We ran HSE06 on V8O15 in P-1 and found that its maximum absolute site-projected moment within V spheres is 1.41 μB.
We ran r²SCAN+D3(BJ) on TaVCSe2 in P3m1 (fixed TaNbCSe2 cell) and found that its min. optical phonon freq. at Γ (imag. as negative) is 100.2 cm⁻¹.
When Ti5IrZn2 in I4/mmm is calculated with r2SCAN, the d ln μ/d ln V of the magnetic moment μ is 1.45 and the bulk modulus B is 143 GPa.
We ran r2SCAN on CsCl-type TmMg and found that its imaginary part of the interband dielectric function at 0.5 eV is 20, its imaginary part of the interband dielectric function at 0.75 eV is 19, its imaginary part of the interband dielectric function at 1 eV is 15, its imaginary part of the interband dielectric function at 1.25 eV is 21, its imaginary part of the interband dielectric function at 1.5 eV is 25 and its imaginary part of the interband dielectric function at 2 eV is 16.
When LaVO3 in Imma is calculated with HSE06, the calculated E_gap is 2.70 eV. In experiments on LaVO3 (Pnma), the band gap is 1.1 eV (optical spectroscopy).
When RbScTe2 in P63/mmc is calculated with r²SCAN+D3(BJ), the heat of formation is -1.49 eV atom⁻¹.
We ran r2SCAN on RbAu(001) surface in Cmcm and found that its surface energy σ is 0.23 J/m^2.
When K2SCl4 in I4/mmm is calculated with r²SCAN+rVV10, the distance between the nearest sulfur and chlorine atoms is 2.36 Å and the distance between the nearest potassium and chlorine atoms is 3.19 Å.
When Tl2MgCr3F12 in R-3m is calculated with HSE06, the calculated single-spin-channel band gap is 6.90 eV.
When Sr2(CN2)F2 in P-3m1 is calculated with r2SCAN, the heat of formation is -2.37 eV atom⁻¹.
We ran r2SCAN on the (102) surface of stannite Cu2CdSnS4 in I-42m (ending in 2 S over Cu2CdSn) and found that its E_vac − EF is 5.38 eV.
When Co74Cr5B21 metallic glass (at.%) is calculated with r2SCAN (remark: a learned potential made the glass; this method failed its lab check), the κph at 300 K is 0.93 W m-1 K-1.
When ScZr2TiO in P4/mmm is calculated with r2SCAN, the C11 is 202 GPa, the C12 is 86.6 GPa, the C13 is 83.0 GPa, the C33 is 185 GPa, the C44 is 82.3 GPa and the C66 is 86.6 GPa.
When FeSnF6 in P-1 (for T = 300 K) is calculated with r²SCAN+U, the size of cubic forces relative to harmonic forces in per cent for classical thermal motion is 20, the % of heat-carrying phonon scattering from 4ph processes is 15 and the wave-like tunneling share of κL in percent is 11.
We ran r²SCAN with HSE06 band edges on a Cu interstitial defect in Si5O(PO4)6 in R-3 and found that its emission FWHM at 300 K for hole capture in charge state -1 is 0.85 eV.
When YZn4 in Cmcm is calculated with r2SCAN, the Y 4d PDOS at EF (states/eV/Y atom) is 1.04 and the Zn 3d PDOS at EF (states/eV/Zn atom) is 0.009.